Simulation summary

AgLa2Si3 [No. 69] by r2SCAN → volume-specific absorption cross-section σ_abs/V of a small sphere in H₂O (400–700 nm) 14 μm²/μm³, volume-specific absorption cross-section σ_abs/V of a small sphere in H₂O (700–1350 nm) 5.7 μm²/μm³
hexagonal TiB2, Cl dopant on a B site (Cl_B), on 1 of 16 sublattice sites by HSE06 (remark: doubtful: it includes the strain energy of another functional's geometry) → substitution energy 9.6 eV
Na2OsF6 [P-31m] by HSE06 → calculated bandgap energy 2.3 eV
Mg2BN2Br [No. 15], at 2 GPa by B3LYP → calculated bandgap energy 5.2 eV
BaTi3B4O12 [No. 5] by r2SCAN+U → frequency of the highest phonon mode 1442 cm-1, highest LO phonon frequency at Γ 1442 cm-1, average phonon frequency ⟨ω⟩ 518 cm-1, Debye temperature from the first moment of the phonon density of states 993 K, widest phononic band gap 138 cm-1, zero-point energy correction 96.3 meV/atom
Pd3In2Se2 [R-3m] by r2SCAN → bulk modulus 75 GPa
Rb2OHBr [No. 11], H interstitial (H_i) by r2SCAN+rVV10 with HSE06 band edges → (+1/0) donor level above the valence band 3.49 eV, (+1/0) donor level below the conduction band 1.56 eV
CaSO3 [Ama2] by r2SCAN → electron density-of-states effective mass 5.0 mₑ, electron effective density of states (Nc) at room temperature 2.8e+20 cm⁻³, energy of the next conduction band above the lowest one 0.08 eV, effective mass of holes 2.8 mₑ, density of states effective mass of holes 7.8 mₑ, effective valence band density of states (300 K) 5.5e+20 cm⁻³
Co3V [No. 194] by r2SCAN+D3 → a-axis lattice constant 4.951 Å, cell length c 12.072 Å; vs lab value: a = 5.032, c = 12.27 Å (diffraction)
MgBi2O6 [No. 136] by r2SCAN → one-dimensional rms displacement of Bi atoms at 0 K 0.027 Å, one-dimensional rms displacement of Mg atoms at 0 K 0.050 Å, one-dimensional rms displacement of O atoms at 0 K 0.058 Å
Mn2VCl6 [C2/m] by r2SCAN+U+rVV10 → b-axis hole mass mh,b 3.4 mₑ, effective mass of holes at an angle of 21° to [101] 29 mₑ
V3BaO8 [No. 11] by r2SCAN+DMFT at 600 K → smaller of the magnetic-ion shares of the valence and conduction band edge states in DMFT, taken as 0 when no gap exists or a wide band sets it 48 %
Sb2AsS2 [No. 12], S vacancy (V_S), Wyckoff position 4i (0.4, 0, 0.07), at the chemical potential limit that most favours the defect by r2SCAN+rVV10 with HSE06 band edges → formation energy at the VBM for charge state +2 1.01 eV, formation energy at the VBM for charge state +1 0.95 eV, formation energy at the VBM for charge state 0 0.88 eV
cubic CsHgCl3 [Pm-3m] by r2SCAN+rVV10 → bulk modulus 37 GPa
SnGe3Si8 [No. 156] by PET-MAD-S 1.6 (machine-learned potential) → lowest ω_opt(Γ) (< 0 if imaginary) 46.47 cm-1
hexagonal tungsten bronze-type AlF3 by r2SCAN → ΔEf -3.9 eV atom⁻¹; vs lab value: AlF3 (hexagonal, R-3c): formation enthalpy = -1510.4 kJ/mol, or -3.9136 eV/atom (298 K)